Simulation summary

## InSbSSe2 (P3m1)
PET-OMat-S+D3(BJ) (machine-learned potential) results
elastic stiffness constant C44: 10.72 GPa
Poisson's ratio (Hill): 0.328

## cubic magnesium oxide (MgO) (Fm-3m), aluminum-sodium pair (Al_Mg–Na_Mg)
r2SCAN meta-GGA results
pairing energy (> 0 is attractive) for Al_Mg^{•} + Na_Mg′ → (Al_Mg-Na_Mg)^{×}: 0.42 eV

## rhombohedral Zn2FeCr3O8 (R-3m)
r²SCAN+U results
dω/dP of the highest-frequency phonon: 4.8 cm-1/GPa
−d ln ω_max/d ln V: 1.39
lowest Grüneisen parameter among modes from 50 cm-1 upward: -0.32
bulk modulus B: 195 GPa

## cubic RhIrCuSi (F-43m)
r2SCAN meta-GGA results
intensity reflection coefficient at 450 nm: 49 %
intensity reflection coefficient at 550 nm: 53 %
intensity reflection coefficient at 633 nm: 55 %
intensity reflection coefficient at 650 nm: 55 %

## alpha-platinum dioxide (P6_3mc)
r²SCAN+D3(BJ) results
remark: without LO-TO splitting
highest phonon wavenumber at q = 0 (without LO–TO splitting): 600 cm-1
expt.: PtO2 (α, P-3m1): highest zone-centre phonon 560 cm⁻¹ (Eg, highest of Raman-active modes only, Raman scattering)

## tetragonal Ca4ScPd5 (P4/mmm)
r2SCAN meta-GGA results
C11: 97.7 GPa
C12: 60.2 GPa
C13: 47.9 GPa
C33: 107 GPa
C44: 28.1 GPa
C66: 29.4 GPa

## monoclinic Am2O2At (C2/m)
r2SCAN meta-GGA results
average net Bader charge per Am atom: 1.72 e
average net Bader charge per O atom: -1.35 e
average net Bader charge per At atom: -0.73 e

## ZnBr2 (I41/acd)
r²SCAN+rVV10 results
mean Bader atomic volume of zinc: 13.6 Å^3
mean Bader atomic volume of bromine: 36.0 Å^3

## trigonal NbTiMoS6 (P3m1)
MS-B86bl results
remark: doubtful: it includes the strain energy of another functional's geometry
E_f: -0.9 eV per atom

## tetragonal CaZnF4 (I4_1/amd)
r2SCAN meta-GGA results
remark: without LO-TO splitting
highest phonon wavenumber at q = 0 (without LO–TO splitting): 555 cm-1
expt.: CaZnF4 (scheelite, I41/a): highest zone-centre phonon 474 cm⁻¹ (single crystal, 300 K, Raman scattering)

## zinc tin antimonide (100) (I-42d) on top of silver iodide (100) (F-43m), coincidence cell 2
r²SCAN+rVV10 results
separation work: 0.68 J m-2
shortest interatomic distance across the interface: 2.66 Å

## tetragonal B4P3As (I-42m)
DFT (PBEsol) results
cell length a: 4.584 Å
c: 9.164 Å
theoretical density: 3.641 g/cm^3
mean nearest-neighbour (NN) spacing: 1.969 Å
smallest first-neighbour distance of arsenic: 2.053 Å
longest As bond length in the first coordination shell: 2.053 Å

## SrIrGe3 (I4mm), +1.5% uniaxial strain along [110], other dimensions held
DFT (PBEsol) results
N(E) within ~0.2 eV of EF: 0.337 states/eV per atom
strain energy per atom: 1.838 meV per atom
tension-positive uniaxial stress: 2.083 GPa

## monoclinic La2WMoC3 (Cm), boron atom occupying a carbon lattice site (next to 1 Mo and 1 W), 16.7% B
optB88-vdW results
N(E) within ~0.4 eV of EF: 0.547 states/eV per atom

## orthorhombic Pr2NCl3 (Ibam), hole carriers
HSE06 hybrid DFT results
peak thermoelectric power factor per relaxation time at room temperature: 18 ×10¹⁰ W/(m K² s)
peak thermoelectric power factor per relaxation time at 600 K: 26 ×10¹⁰ W/(m K² s)
peak thermoelectric power factor per relaxation time at 900 K: 28 ×10¹⁰ W/(m K² s)

## CrB-type ThRu
derived from the RPA on the volume (on r²SCAN's orbitals) results
thorium density in the compound from the random-phase approximation: 8.56 g/cm^3

## 4H-silicon carbide (P6_3mc), arsenic-hydrogen pair (As_Si–H_i)
r2SCAN meta-GGA results
(+2/0) defect level above the top of the valence band: 0.95 eV

## orthorhombic SrAuIn4 (Pmma)
r2SCAN meta-GGA results
optical absorption per unit volume of a small spherical particle in water between 400 and 700 nm: 11 μm²/μm³
optical absorption per unit volume of a small spherical particle in water between 700 and 1350 nm: 3.3 μm²/μm³

## rhombohedral AuTiS2 (R-3m)
r2SCAN meta-GGA results
average net Bader charge per Au atom: 0.17 e
average net Bader charge per Ti atom: 1.73 e
average net Bader charge per S atom: -0.95 e

## orthorhombic LaNi4Ir (Cmmm)
r2SCAN meta-GGA results
average net Bader charge per La atom: 1.53 e
average net Bader charge per Ni atom: -0.16 e
average net Bader charge per Ir atom: -0.90 e

## hexagonal Co4PdPt3 (P-6m2), on the lattice of Co4Ni3Pd
DFT-LDA results
N(E) within ~0.2 eV of EF: 0.893 states/eV per atom
spin polarization near the Fermi level: -54.69 %
largest single-site spin moment (m_max): 1.718 μ_B

## tetragonal BaSeS2 (P-42_1m), hole carriers
HSE06 with spin–orbit coupling results
thermoelectric power at 600 K and a carrier density of 1e+18 cm⁻³: 712 μV K⁻¹
thermoelectric power at 600 K and a carrier density of 1e+19 cm⁻³: 514 μV K⁻¹
thermoelectric power at 600 K and a carrier density of 1e+20 cm⁻³: 320 μV K⁻¹
thermoelectric power at 600 K and a carrier density of 1e+21 cm⁻³: 153 μV K⁻¹

## cubic Yb2ScNbO6 (Fm-3m)
r2SCAN meta-GGA results
density of states effective mass for electrons: 1.4 m0
effective conduction band density of states (300 K): 4e+19 per cm³
splitting between the lowest and second-lowest conduction bands: 0.00 eV
ΔE(VB1–VB2): 0.00 eV

## tetragonal Rb2GeBr2Cl4 (I4/mmm)
r²SCAN+rVV10 results
volume per atom: 28 A^3/atom

## orthorhombic Pt2InGe (Pbcm)
r2SCAN meta-GGA results
bare conduction-electron plasma energy Ep: 5.63 eV
minimum unscreened plasma energy over polarizations: 4.92 eV
lowest plasmon energy ħω_pl: 13.53 eV
plasmonic figure of merit −ε′/ε″ at 633 nm: 0.55
solar absorptance at zero transmittance: 35 %

## glassy Y2O3, arsenic atom occupying an yttrium site
HSE06 hybrid DFT results
remark: this method failed its lab check; a learned potential made the glass
σ of ε(+2/+1) − E_VBM over sites: 0.48 eV
σ of ε(+1/0) − E_VBM over sites: 0.34 eV
σ of ε(0/-1) − E_VBM over sites: 0.19 eV
σ of ε(+2/0) − E_VBM over sites: 0.40 eV

## an amorphous solid of 20.3% PbO, 5.2% Bi2O3, 4.9% Al2O3, 69.6% SiO2 by moles
r²SCAN+rVV10 results
remark: a learned potential made the glass
electronic dielectric constant: 2.86
static dielectric constant: 8.30

## C6H10NNaO9S (P-1)
r²SCAN+rVV10 results
distance to the convex hull: 244 meV per atom
cohesive energy: 4.48 eV per atom
theoretical density: 1.90 g/cm^3

## tetragonal Mn2Zn (I4/mmm)
r2SCAN meta-GGA results
Re(ε) at 633 nm: -3.1
ε″(633 nm): 18

## rhombohedral Bi4Te3Se3 (R3m)
r²SCAN+rVV10 results
distance to the convex hull: 1 meV per atom
cohesive energy: 2.95 eV per atom
theoretical density: 7.56 g/cm^3
formation enthalpy with spin-orbit coupling: -0.277 eV per atom

## trigonal WMoTe3Se (P3m1)
r²SCAN+rVV10 shifted to the HSE06 gap results
refractive index n (λ → ∞): 3.87
electronic part of the relative permittivity (εel): 15.0
refractive index at a wavelength of 589 nm: 4.64
long-wavelength refractive-index anisotropy: 0.798
birefringence at 589 nm: 0.975
photon energy at which the direct absorption coefficient reaches 1 μm⁻¹: 1.31 eV

## α-alumina (R-3c), calcium-zirconium pair (Ca_Al–Zr_Al)
HSE06 hybrid DFT results
net spin moment at charge +2: 2 μ_B
net spin moment at charge +1: 1 μ_B
net spin moment at charge 0: 0 μ_B
net spin moment at charge -1: 1 μ_B
net spin moment at charge -2: 2 μ_B